Simulation summary

## Sr2LaV3O9 (C2/m)
r²SCAN+U shifted to the HSE06 gap results
long-wavelength refractive index: 2.71
optical dielectric constant: 7.36
real refractive index (589 nm): 3.21
Δn (long-wavelength limit): 0.400
birefringence at a wavelength of 589 nm: 3.090
direct-transition absorption onset at α = 1 × 10⁴ cm⁻¹: 1.70 eV

## AgCsS₃ (C2/c)
PBEsol results
electron band mass: 0.42 m_e

## Ag₃Al₂InY₆ (Immm)
r²SCAN results
remark: without LO-TO splitting
maximum zone-center phonon frequency (no LO-TO splitting): 241 cm-1

## B₂Nb₂Ru₅Zn (P4/mbm)
r²SCAN results
reflectance at 450 nm: 55 %
reflectance at 550 nm: 55 %
reflectance at 633 nm: 56 %
reflectance at 650 nm: 57 %

## AgCrS₄Ti (P2/m)
r²SCAN shifted to the HSE06 gap results
b-axis refractive index at 589 nm: 3.13
refractive index n for 589 nm light polarised at 18° to the c axis: 3.27
refractive index at 589 nm for light polarized at 19° to a: 4.21

## MgSb₂Sr₂ (Cmc2₁)
r²SCAN + spin-orbit coupling results
remark: The undoped crystal's own electrons and holes change the coefficient by 10 μV/K or more up to 10¹⁸ per cm³ at 900 K, and the second set's often at heavier doping and lower temperature too. Those values hang on the gap, and on giving electrons and holes the same relaxation time. r2SCAN usually makes a gap too narrow. HSE06 gives these bands a gap of 1.17 eV
σaa/τ at zero doping and T = 600 K: 0.00034 ×10¹⁸ per Ω m s
σaa/τ at zero doping and T = 900 K: 0.018 ×10¹⁸ per Ω m s
undoped conductivity σ along lattice vector b divided by scattering time τ at 600 K: 0.00011 ×10¹⁸ per Ω m s
undoped conductivity σ along lattice vector b divided by scattering time τ at 900 K: 0.0056 ×10¹⁸ per Ω m s
undoped electrical conductivity over relaxation time along the c axis at 600 K: 0.00012 ×10¹⁸ per Ω m s
undoped electrical conductivity over relaxation time along the c axis at 900 K: 0.0063 ×10¹⁸ per Ω m s

## In₃O₂Sr₇ (I4/mmm)
r²SCAN results
max. atomic moment: 0.22 μB
μ_0M_s: 0.00 T
absolute DOS spin polarization at EF: 0.00 %
energy advantage of parallel spin alignment over the best alternative arrangement: -7 meV per magnetic atom

## MgMnO₆V₂ (Cm)
r²SCAN+U results
AFM–PM transition temperature TN: 59 K
mean-field critical temperature: 198 K
Curie–Weiss θ: -22 K

## Ba16O15Cl (Im-3m)
r²SCAN0 results
density: 5.94 g/cm3
energy relative to competing phases: 43 meV/atom

## BaInNaSe₃ (Cmcm)
r²SCAN+rVV10 results
energy above the convex hull: 43 meV/atom
atomization energy per atom: 3.78 eV/atom
density: 4.97 g/cm3

## AlIn₂Se₂Te (Cm), under biaxial strain of -2% in the (001) plane
rev-vdW-DF2 results
electron band mass: 0.12 m_e

## B₅Ir₆Y (C2/m)
r²SCAN results
Drude plasma frequency: 3.87 eV
RMS Fermi velocity: 5.68 ×10⁵ m/s
product of resistivity and mean free path: 19.6 ×10⁻¹⁶ Ω m²
ωp,min: 2.55 eV
plasma frequency along the direction where it is highest: 5.58 eV
ρλ product along the best axis: 10.2 ×10⁻¹⁶ Ω m²

## F₂I₂K₂Pb (I4/mmm)
r²SCAN+rVV10 results
electron band mass: 0.76 m_e

## HgSn₂Sr₄ (R-3m)
r²SCAN results
modulus of rigidity: 21.1 GPa
elastic modulus (E): 51.1 GPa
ν: 0.21
density: 5.05 g/cm3
bulk modulus: 29.6 GPa
universal anisotropy: 0.06

## Al₂Pd₂Pt₃ (C2/m)
r²SCAN results
reflectance at 450 nm: 55 %
reflectance at 550 nm: 60 %
reflectance at 633 nm: 60 %
reflectance at 650 nm: 60 %

## Ag₄GaSc₅ (P4/mmm)
r²SCAN results
electric field gradient Vzz at Ga: -2.58 ×10²¹ V/m²
EFG asymmetry parameter η at the Ga site: 0.00
Ga quadrupolar coupling constant CQ (absolute value): 10.7 MHz
highest ν_NQR(Ga): 5.34 MHz

## In2VBr6 (R3)
r²SCAN+U+rVV10 results
ab-plane effective electron mass: 6.5 m_e
me*[001]: 4.9 m_e

## Se (R-3), under 1.5 GPa
LC-ωPBE results
calculated minimum direct band gap: 7.013 eV
expt.: Se (P3221) at ambient pressure: smallest direct gap = 1.95 eV (at an unstated temperature)

## AgCrTe₄ (P2/m)
PBEsol results
average volume per atom: 26.1 A^3/atom

## RbTl2NpF8 (I-4m2)
r²SCAN+U results
opposite-spin valence band edge below the VBM: 0.29 eV
energy of the other spin channel's band edge above the conduction band minimum: 1.39 eV

## Be₂O₅Sr₃ (P2₁/c), free holes
HSE06 + spin-orbit coupling results
600 K Seebeck coefficient when doped to 1e+18 carriers per cubic centimeter: 754 μV K⁻¹
600 K Seebeck coefficient when doped to 1e+19 carriers per cubic centimeter: 556 μV K⁻¹
600 K Seebeck coefficient when doped to 1e+20 carriers per cubic centimeter: 359 μV K⁻¹
600 K Seebeck coefficient when doped to 1e+21 carriers per cubic centimeter: 175 μV K⁻¹

## film of Pm-3m SrTl (100) on I4₁/a BaWO₄ (001)
r²SCAN+rVV10 with HSE06 band edges results
remark: this method failed a lab check: a barrier's change between two metals on one substrate
electron barrier height: 1.73 eV
hole barrier height: 4.49 eV

## Cu₂Na₂O₆Te (C2/m)
r²SCAN results
formation energy: -1.28 eV/atom

## non-crystalline Si₅₆N₄₄ (ρ = 2.637 g/cm³)
r²SCAN+rVV10 results
remark: a learned potential made the glass
isotropic pressure: -3.2 GPa

## TlAsO2 (Cc)
at 0 K, r²SCAN+rVV10 results
largest clamped electro-optic coefficient: 8.62 pm/V
maximum clamped electro-optic figure of merit n³r: 83.0 pm/V
clamped n³r/ε in the optimal direction (ε parallel to the applied field): 7.22 pm/V

## Na₄O₁₂Si₃Sn₂ (R-3c)
r²SCAN results
electron band mass: 0.43 m_e

## HfSiO4 (I41/amd), B on Si's site next to N on O's site
r²SCAN results
remark: B_Si–N_O(+1) has rearranged away from the named sites
metastable double donor level (2+/+) above Ev: 0.39 eV
metastable donor level (+/0) above Ev: 1.62 eV

## AlAs₂LiNa₂ (Ibam)
r²SCAN results
calculated VBM–CBM gap: 1.83 eV

## Br₈Ce₃Na₂ (P1)
r²SCAN+U results
energy above the convex hull: 42 meV/atom
density: 4.24 g/cm3

## ZnCd2Te3 (P3m1)
r²SCAN results
wavenumber of the lowest-lying optical phonon at the Brillouin zone centre (negative if imaginary): 20.11 cm-1

## BOF (Pnma), (011) surface
r²SCAN results
E_surf: 0.06 J/m²

## S₄SbTa (P2/m)
r²SCAN+rVV10 results
modulus of rigidity: 21.6 GPa
elastic modulus (E): 53.7 GPa
ν: 0.24
density: 5.18 g/cm3
bulk modulus: 26.3 GPa
universal anisotropy: 9.3